First-principles data

Crystal & Space group & Case & Functional & Remark & Calculated band gap E$_{g}$ [eV] & experimental value \\
\hline
Hf$_{2}$Cl$_{7}$ & C2, monoclinic & - & r2SCAN+rVV10 & - & 1.19 & - \\
ScTaNi2Si2 & Pmn2_1, orthorhombic & - & DFT (r2SCAN) & - & 0.00 & - \\
Li$_{2}$TaSbO$_{6}$ & Pnn2, orthorhombic & - & hybrid DFT (HSE06) & - & 4.99 & - \\
VTa$_{2}$C$_{3}$ & P$\bar{3}$m1, trigonal & with the lattice vectors of ZrTa$_{2}$C$_{3}$ & DFT (r2SCAN) & - & 0.00 & - \\
B2 ScCd & - & - & DFT-PBE & - & 0.00 & - \\
NaNdTi2O6 & Pmn21 & - & hybrid DFT (HSE06) & 4f levels left out & 3.86 & - \\
TiIF3 & P4/nmm & - & hybrid DFT (HSE06) & - & 0.91 & - \\
LuZn$_{3}$N$_{3}$ & P6$_{3}$/mmc, hexagonal & - & DD-r2SCANH with spin-orbit coupling & - & 1.68 & - \\
Nb$_{2}$GaC & P6$_{3}$/mmc, hexagonal & - & DFT-PBE & - & 0.00 & - \\
CsCdCl$_{3}$ & P4/mmm, tetragonal & - & r2SCAN+rVV10 & - & 3.53 & CsCdCl3 (P63/mmc): optical gap = 4.75 eV (optical absorption) \\
TaNbN$_{2}$ & Amm2, orthorhombic & [100] axis strained uniaxially by -1% & DFT (r2SCAN) & - & 0.00 & - \\
BaSb2O6 & P-31m & - & GW (G0W0 from r2SCAN) & - & 5.65 & - \\